| formula | symmetry | system | method | remark | result | measured |
|---|---|---|---|---|---|---|
| La5Y11O24 | P1 | - | DFT-r2SCAN | - | elastic constant (C45) 9.1 GPa; elastic constant (C46) -0.6 GPa; elastic constant (C56) -0.1 GPa | - |
| B2 rhodium aluminide | No. 221 | +2% uniaxial strain along [110], other dimensions held | DFT-PBEsol | - | density of states within about 0.2 eV of the Fermi level 0.321 states/eV per atom; mean Fermi velocity 5.115 10⁵ m/s; energy relative to the unstrained cell 5.680 meV/atom; uniaxial stress, positive in tension 6.731 GPa | - |
| GST124 (GeSb2Te4) | No. 160 | - | DFT-HSE06 | - | calculated least direct gap 0.43 eV | - |
| LiGeSbTe3 | No. 156 | - | r²SCAN+rVV10 | - | energy above hull 34 meV/atom; cohesive energy 3.00 eV/atom; density 5.85 g/cm³; formation energy with spin-orbit coupling -0.330 eV/atom | - |
| CuFe5(PO4)6 | No. 146 | - | r²SCAN+U | - | bulk over shear modulus 2.62; longitudinal sound speed 8.00 km/s; transverse sound speed 4.02 km/s; mean sound speed 4.51 km/s; Debye temperature 591 K; minimum lattice thermal conductivity 1.7 W/(m K) | - |
| TlCo3S5 | C2/m | - | r²SCAN+rVV10 | - | density 6.07 g/cm³; cohesive energy 4.13 eV/atom | - |
| Rb2Fe4O7 | No. 162 | - | r²SCAN+U shifted to the HSE06 gap | - | onset of direct absorption at 1 per μm 3.79 eV; calculated onset above band gap 0.50 eV; onset of direct absorption at 10 per μm 3.88 eV; direct absorption at 589 nm 0.00 per μm; efficiency of an ideal solar cell 0.5 μm thick by direct absorption 0.3 % | - |
| Ba2CuAsO | No. 11 | - | r²SCAN+rVV10 | - | volume 24.2 Å³ per atom | - |
| 9R lithium | - | - | DFT-r2SCAN | - | plasma frequency 6.82 eV; rms Fermi velocity 8.94 ×10⁵ m/s; resistivity times mean free path 9.81 ×10⁻¹⁶ Ω m²; lowest plasma frequency 6.69 eV; highest plasma frequency 7.07 eV; resistivity times mean free path along best axis 9.70 ×10⁻¹⁶ Ω m² | Li (Im-3m): plasma energy = 6.4 eV (by fitting optical data) |
| C10H2N4O8Pb3 | No. 15 | - | r²SCAN+rVV10 | - | elastic constant (C44) 17.8 GPa; elastic constant (C55) 20.6 GPa; elastic constant (C66) 14.2 GPa; elastic constant (C15) -3.7 GPa; elastic constant (C25) 2.8 GPa; elastic constant (C35) -16.2 GPa | - |
| Nb2VRu | No. 123 | - | DFT-r2SCAN | - | interband ε2 (3 eV) 24; interband ε2 (5 eV) 15 | - |
| palladium(II) selenide (PdSe) | No. 135 | on the r2SCAN structure | PBE0 | - | calculated band gap 1.48 eV | PdSe (B34, P42/m): band gap = 0.2 eV (polycrystal, thermal gap, n-type) |
| Ba2AlSiP | P21/m | - | r²SCAN + SOC | - | valence spin splitting 0.00 meV; valence spin splitting coefficient α 0.00 eV Å; conduction spin splitting 0.00 meV; conduction spin splitting coefficient α 0.00 eV Å | - |
| Ag2Co2US6 | No. 12 | - | DFT-r2SCAN | - | volume 18.2 Å³ per atom | - |
| VMo2CoP4 | No. 164 | - | DFT-r2SCAN | - | plasma frequency 3.00 eV; rms Fermi velocity 3.31 ×10⁵ m/s; resistivity times mean free path 19.5 ×10⁻¹⁶ Ω m²; lowest plasma frequency 2.61 eV; highest plasma frequency 3.65 eV; resistivity times mean free path along best axis 15.9 ×10⁻¹⁶ Ω m² | - |
| C14H13AuCl2N4O2 | P-1 | - | r²SCAN+rVV10 | - | energy above hull 269 meV/atom; cohesive energy 4.88 eV/atom; density 2.42 g/cm³; formation energy with spin-orbit coupling -0.175 eV/atom | - |
| Zn2HfTiN4 | No. 9 | gap: HSE06, wavelength: 248, period: 100, width: 30, height: 150 | Meep, on PBEsol with the gap of HSE06 | - | wire-grid extinction ratio at 248 nm 44.6 dB; wire-grid transmittance at 248 nm 37 % | - |
| rhombohedral germanium selenide | No. 160 | - | r²SCAN+D4 | - | density 5.42 g/cm³; energy above competing phases 46 meV/atom | GeSe (orthorhombic, Pnma): density = 5.6 g/cm³ (298 K) |
| CsNiCl3 | P63/mmc | at 300 K | r²SCAN+U+rVV10 | - | cubic forces at classical thermal displacements percent of harmonic 24; four phonon percent of heat carrying phonons scattering 17; tunnelling percent of conductivity 6 | - |
| Mg2Pd3Sn | No. 164 | - | DFT-r2SCAN | - | energy of formation -0.69 eV per atom | - |
| ScZrSnN | No. 164 | - | DFT-HSE06 | - | density of states within about 0.2 eV of the Fermi level 0.266 states/eV per atom | - |
| amorphous GeTe | - | - | r²SCAN+rVV10 | a learned potential made the glass; this method failed its lab check; its conductivities tend to be low | Allen-Feldman thermal conductivity (600 K) 0.176 W/(m K) | - |
| CaGe4O9(11-21) surface | No. 150 | - | DFT-r2SCAN | - | surface energy 0.75 J/m² | - |
| Sr8Bi4H2O | No. 139 | - | r²SCAN+rVV10 shifted to the HSE06 gap | - | calculated onset above band gap 0.13 eV; onset of direct absorption at 10 per μm 2.34 eV; direct absorption at 589 nm 6.9 per μm; efficiency of an ideal solar cell 0.5 μm thick by direct absorption 27.3 % | - |
| SrAgVTe3(010) surface | No. 11 | 8.4 Å film | optPBE-vdW | - | surface electron affinity 4.27 eV | - |
| wurtzite gallium nitride | - | cobalt substitutional on gallium | r²SCAN with HSE06 band edges | - | emission width at 300 K (hole capture at charge -1) 0.41 eV | - |
| NbO(AsO4) | No. 33 | - | DFT-r2SCAN | - | electron mass (along c) 0.39 m_e; electron mass (along b) 29 m_e | - |
| Cs2NaVI6 | No. 164 | +4.5% shear strain between [1-100] and [0001] | DFT-PBEsol | doubtful: the average over energy may be far from the value at the Fermi level itself, and can even change the other way | density of states within about 0.2 eV of the Fermi level 0.705 states/eV per atom | - |
| RbNiAsBr6 | P312 | - | r²SCAN+U+rVV10 | - | site moments (Ni) 1.65 μB; site moments (Br) 0.04 μB | - |
| Rb2AsCl3F2 | No. 2 | - | r²SCAN+rVV10 | - | electrons per atom (filled shells, Cl 3p) 5.6; band centre from the valence band top (filled shells, Cl 3p) -1.75 eV; electrons per atom (filled shells, F 2p) 5.6; band centre from the valence band top (filled shells, F 2p) -4.97 eV | - |
| lead zirconate/Ba0.5Pb0.5Zr0.5Hf0.5O3 heterojunction, strained to PbZrO3 (001) | - | - | a dielectric-dependent hybrid + SOC | - | hole barrier from the first layer into the second 0.342 eV; calculated first layer's gap 3.495 eV; calculated second layer's gap 4.385 eV | - |
| CeAsS | No. 62 | - | DFT-r2SCAN | - | elastic constant (C44) 65.7 GPa; elastic constant (C55) 41.3 GPa; elastic constant (C66) 41.7 GPa | - |